Simulation summary

Q: What does DFT-PBEsol give for GaBP$_{2}$ (P3m1) (1.5 GPa)?
A: The lowest optical phonon at the zone centre (negative if imaginary) is 111.8 cm⁻¹, the mean lattice thermal conductivity at 300 K is 58.30 W/(m K), the lattice thermal conductivity across the c axis at 300 K is 64.02 W/(m K), the lattice thermal conductivity along the c axis at 300 K is 46.87 W/(m K) and the mean lattice thermal conductivity at 300 K with a single isotope of each element is 61.63 W/(m K).

Task: estimate the a learned potential, quasi-harmonic to first order, on a structure that the potential relaxed and DFT didn't result for MgPd$_{6}$BBi (P4$_{2}$/mmc).
Answer: mean linear thermal expansion at 300 K by a learned potential 12.5 10⁻⁶/K, mean linear thermal expansion from 300 to 1000 K by a learned potential 13.1 10⁻⁶/K, mean Grüneisen parameter at 300 K by a learned potential 2.22, thermal pressure coefficient at 300 K by a learned potential 5.61 MPa/K, thermal expansion along a at 300 K by a learned potential 11.1 10⁻⁶/K and thermal expansion along b at 300 K by a learned potential 11.1 10⁻⁶/K

Task: estimate the DFT-PBEsol result for Mg3Co8Ni12B6 (Fm-3m).
Answer: formation energy -0.25 eV/atom

Experimentally, TiO2 (P42/mnm) has a volume of 10.41 Å³/atom (diffraction).
Q: What does GFN1-xTB (tight binding) give for rutile TiO$_{2}$?
A: The volume is 9.3 Å³/atom.

Q: What does a calculation of effective masses (r2SCAN on HSE06's structure, without spin-orbit coupling) give for NbSbO4 (C2/c)?
A: The mean hole mass in r2SCAN is 0.65 mₑ, the density-of-states mass of the electrons is 1.05 mₑ, the electron mass in the lightest direction is 0.32 mₑ, the electron mass in the heaviest direction is 12.06 mₑ, the electrons' distance to the next band at their edge is 0.80 eV and the density-of-states mass of the holes is 0.89 mₑ.

Task: estimate the DFT-PBEsol result for SrAlSiH (P3m1) (ε$_{biax}$ = -2.25% in the (0001) plane, all other strains zero).
Answer: mean distance to the nearest neighbour 2.085 Å, shortest distance from Al to its first shell of neighbours 1.756 Å and longest distance from Al to its first shell of neighbours 1.756 Å

Task: estimate the r2SCAN+rVV10 result for La$_{2}$H$_{5}$ (P6$_{3}$/mmc).
Answer: highest plasma frequency of any direction 2.63 eV and difference between the highest and the lowest plasma frequency 0.90 eV

Q: What does DFT-r2SCAN give for D022 TiAl$_{3}$ (I4/mmm)?
A: The resistivity times mean free path, ρλ (in the basal plane) is 14.02 10⁻¹⁶ Ω m² and the resistivity times mean free path, ρλ (along c) is 15.27 10⁻¹⁶ Ω m².

Q: What does r2SCAN+U+rVV10 give for cubic Cs$_{2}$AgFeCl$_{6}$?
A: The volume is 26.5 Å³/atom.

Task: estimate the PBE+D3(BJ) result for a two-dimensional crystal of 4Hc-TaSe$_{2}$ (2-layer stack).
Answer: cleavage energy 0.58 J/m2

Q: What does DFT-PBEsol give for ScInN2 (R3m) (at 2.5 GPa)?
A: The change in volume is -1.686 %.

Task: estimate the DFT-r2SCAN result for a sheet of ScSb3SeTe5 (remark: doubtful).
Answer: electron affinity 4.03 eV

Q: What does DFT-r2SCAN give for MgRh$_{6}$P$_{4}$ (P-6m2) (ISPIN = 1)?
A: The formation energy is -0.81 eV/atom.

Q: What does DFT-PBE give for Al$_{2}$SbAs (P-4m2)?
A: The bulk modulus is 57 GPa.

Q: What does DFT-PBEsol give for CdGeO3 ilmenite (R-3) (on the lattice of CdTiO3)?
A: The mean distance to the nearest neighbour is 1.982 Å and the mean distance from the Ge site to its 6 nearest neighbours is 1.945 Å.

Task: estimate the DFT-r2SCAN result for LiMgGaTeO6 (R3).
Answer: electron effective mass 0.45 m_e

Task: estimate the r2SCAN+rVV10 result for BaAl$_{2}$S$_{4}$ (I-4).
Answer: density 2.92 g/cm³, energy above competing phases 72 meV/atom and cohesive energy 4.81 eV/atom

Task: estimate the r2SCAN+U result for MnInOF$_{3}$ (Amm2).
Answer: calculated band gap 1.45 eV

Task: estimate the DFT-r2SCAN result for Na$_{2}$Pb$_{2}$O$_{3}$ (I2$_{1}$3).
Answer: static dielectric constant 23.8

Q: What does DFT-PBEsol give for WMoN$_{2}$ (P-3m1) (uniaxial strain ε = -0.5% along [0001])?
A: The calculated band gap is 0.00 eV.

Q: What does r2SCAN+rVV10 give for PbIn$_{2}$Te$_{4}$ (P-3m1)?
A: The magnetic moment is 0.00 μB/atom.

Q: What does PBEsol+DMFT at 600 K, paramagnetic give for SrMnO$_{2}$ (Cmcm) (double counting: following, kelvin: 600)?
A: The paramagnet's gap by DMFT is 0.0 eV, the paramagnet's largest lasting local moment along one axis by DMFT is 4.6 μB and the largest instantaneous local moment along one axis by DMFT is 4.62 μB.

Task: estimate the DFT-HSE06 result for ScTi$_{8}$Cl$_{18}$ (P1).
Answer: band gap by HSE06 1.79 eV

Q: What does DFT-PBEsol give for MgNb$_{2}$O$_{5}$ (Cmcm)?
A: The density is 4.84 g/cm³ and the states at Fermi level is 0.22 per eV per atom.

Task: estimate the r2SCAN+rVV10 result for the (001) surface of CaHI (P4/nmm).
Answer: surface energy 0.12 J/m2

In experiments on SiO2 (P3221), the volume is 12.58 Å³/atom (298 K, diffraction).
Task: estimate the PET-OMAD-S (machine-learned potential) result for alpha-quartz SiO$_{2}$.
Answer: volume 12.9 Å³/atom

Task: estimate the DFT-PBE result for Ba2N (R-3m) (+6.75% shear strain between [11-20] and [0001]).
Answer: density of states within about 0.2 eV of the Fermi level 0.655 states/eV per atom and mean Fermi velocity 2.758 10⁵ m/s

Q: What does DFT-PBEsol give for InGaAlN$_{3}$ (P3m1) (biaxially strained by -1.6% in the (0001) plane)?
A: The calculated smallest direct gap is 0.746 eV.

Task: estimate the DFT-HSE06 result for Na$_{2}$PdO$_{3}$ (C2/m).
Answer: calculated least direct gap 2.97 eV

Q: What does a learned potential, quasi-harmonic to first order, on a structure that the potential relaxed and DFT didn't give for Pd$_{3}$Al$_{7}$ (Im-3m)?
A: The thermal expansion along c at 300 K by a learned potential is 8.8 10⁻⁶/K.

Task: estimate the DFT-HSE06 result for DyScS3 (R32) (remark: 4f levels left out).
Answer: calculated band gap 2.87 eV

Q: What does DFT-r2SCAN give for SnGe (F-43m) (+3% biaxial strain in the (001) plane, other dimensions held)?
A: The density of states within about 0.2 eV of the Fermi level is 0.032 states/eV per atom, the energy relative to the unstrained cell is 18.11 meV/atom and the mean in-plane stress, positive in tension is 3.253 GPa.